At the r²SCAN level, La2Rh3Ir2B4 (No. 69) shows an electric field gradient (EFG) V_zz at lanthanum nuclei of 21.9 ×10²¹ V/m², an asymmetry parameter of the electric field gradient at La of 0.92, a La NQCC (absolute value) of 109 MHz, a highest-frequency La NQR line of 21.3 MHz, an electric field gradient (EFG) V_zz at boron nuclei of 0.77 ×10²¹ V/m² and an asymmetry parameter of the electric field gradient at B of 0.49.
At the HSE level, La2PtNiB2N2 (No. 115) shows a K_0 of 170 GPa.
At the r²SCAN+U level, MnPdIrO6 (No. 163) shows an O NQCC (absolute value) of 6.58 MHz and a highest-frequency O NQR line of 1.93 MHz.
At the r²SCAN level, VFeGaC (No. 164) shows a net magnetization of 0.00 μ_B/atom.
According to r²SCAN-L, Mg3Nb2Se8 (No. 12) (remark: doubtful) has an effective mass of electrons of 1.79 m_0.
According to r²SCAN, Ta2V3P2 (No. 12) has a K_0 of 228 GPa.
According to r²SCAN, Sr3AgPtO6 (R-3c) has a magnitude of the Ag spin magnetic moment with spin-orbit coupling of 0.00 μ_B.
According to HISS, V2CuAl (No. 123) has a calculated electronic band gap of 0.00 eV.
According to HSE, EuPa2O6 (No. 164) has a calculated electronic band gap of 0.26 eV.
At the r²SCAN level, Y3Ag3Al8 (No. 71) shows a L* of 81, a CIELAB a* (+ red, − green) of 2, a CIE 1976 b* coordinate of -1 and a colour coordinate C* (CIELAB) of 2.
According to r²SCAN, Nb2Fe3Al(21-30) (No. 194) has a specific surface energy of 2.63 J m-2.
According to r²SCAN, FePt2Cu (Pmmm) has a Re(ε) at 633 nm of -3.2 and an ε_2 at 633 nm of 30.
According to HSE, CaMoN3 (C2/m) has a calculated smallest direct band-gap energy E_g,dir of 1.76 eV and a calculated E_g (with SOC) of 1.75 eV.
At the r²SCAN level, MgAg2Zn3 (C2/m) shows an interband ε_2 at 3 eV of 7.6 and an interband ε_2 at 5 eV of 2.4.
According to HSE, BeS2 (No. 205) has a calculated direct band gap of 2.615 eV.
According to r²SCAN, SiB6 (R-3m) has an equilibrium crystal shape (ECS) elongation of 1, a degree of flatness of the equilibrium particle shape of 1.16, an area fraction of the dominant facet family in the Wulff shape of 41 %, an area-averaged γ of the equilibrium crystal shape (ECS) of 1.68 J m-2, an E_f of a 5 nm nanoparticle of 0.172 eV per atom and an ECS sphericity of 0.93.
According to r²SCAN, VMnIr2 (P4/mmm) has a net magnetization of 0.47 μ_B/atom.
At the PBEsol+DMFT at 600 K with a fixed double counting level, Fe6AlGe (No. 123) (double counting: fixed, bands: pbesol, kelvin: 600) shows a DMFT magnetic-ion character of the band-edge states (lesser of the two edge values, 0 if there is no gap or a broad band defines it) of 0.00 %.
At the r²SCAN level, MgTe (F-43m) (+1.6% uniaxial strain along [001]) shows an atomic volume of 33.8 A^3/atom. Measurements on unstrained MgTe (P63mc) find a volume of 33.00 Å³/atom (diffraction).
According to r²SCAN, amorphous Co42Fe40B18 (remark: a learned potential made the glass) has a mass per unit volume of 7.893 g/cm³, a mean number of nearest neighbours of 12.345, an average distance between bonded atoms of 2.455 angstrom and a formation energy E_f of 0.010 eV per atom.
According to mBEEF, plutonium antimonide (No. 225) (under biaxial strain of +0.75% in the (001) plane) has an atomic volume of 30.4 A^3/atom. Experimentally, unstrained PuSb (Fm-3m) has a volume of 30.39 Å³/atom (diffraction).
According to HSE, Li2NiO2 (No. 164) has a magnitude of the largest Ni magnetic moment within atomic spheres of 1.71 μ_B and a magnitude of the largest O magnetic moment within atomic spheres of 0.13 μ_B.
According to MS0, a Vac_Au (q = 0) center in Pd2Au2AgCu2 (No. 12) (28-atom host supercell) has an electronic density of states near the Fermi level (within about 0.4 eV) of 0.354 states/eV per atom.
At the HSE level, YBiTe3 (No. 160) shows a high-frequency dielectric constant of 12.6, a refractive index of 3.55, a double refraction of 0.507, a reflectivity below the band gap of 0.314 and a high-frequency polarizability α_∞ of 32.7 Å³ per formula unit.